At the r²SCAN level, Fr2SrP2O7 in C2/c shows a field gradient Vzz (P) of 6.72 ×10²¹ V/m² and a field gradient's asymmetry (P) of 0.04.
At the r²SCAN level, C substituting for P (site 1 of 6) in InAlP2 in Pm (1 in 12) shows a substitution energy of 3.22 eV.
According to DFT-LDA, wurtzite LiBr in P63mc (at 4.5 GPa) has a volume of 20.0 Å³/atom. As measured, LiBr (Fm-3m) at ambient pressure has a volume of 20.81 Å³/atom (diffraction).
At the r2SCAN+rVV10 level, orthorhombic calcium zirconium selenide (CaZrSe3) in Pnma shows a computed band gap of 0.49 eV.